tetragonal Mg4AgIn5 (P4/mmm, No. 123) / r2SCAN / calculated band gap 0.00 eV
TaNb2Mo4W4 (C2/m) / HSE06 / calculated band gap 0.00 eV
tetragonal SrYSi (P4/nmm, No. 129), on the lattice of SrYGa / MS-B86bl / calculated band gap 0.00 eV
monoclinic Cs2OsO2F4 (C2/m, No. 12), +2.4% uniaxial strain along [001], other dimensions held / HSE06 / calculated band gap 3.17 eV
trigonal CsV2WO8 (P-3m1, No. 164) / HSE06 / calculated band gap 0.00 eV
SrCaGa2 (Amm2) / LDA / calculated band gap 0.00 eV
monoclinic C7H11NO4 (P2_1, No. 4) / vdW-DF3-opt1 / calculated band gap 4.61 eV
Sc3NiZn2 (P4/mmm) / MS0 / calculated band gap 0.00 eV
tetragonal AgAlS2 (P4_2/m, No. 84) / r2SCAN0 / calculated band gap 4.96 eV [experimental value: AgAlS2 (I-42d): band gap = 3.13 eV (single crystal, room-temperature gap)]
cubic CrIrSi2 (Pm-3m, No. 221) / r2SCAN / calculated band gap 0.00 eV
C6I2N4Te2 (P21/c), at 6 GPa / rVV10 / calculated band gap 0.00 eV
orthorhombic CsCuFe2Se4 (Pma2, No. 28) / HSE06 / calculated band gap 1.51 eV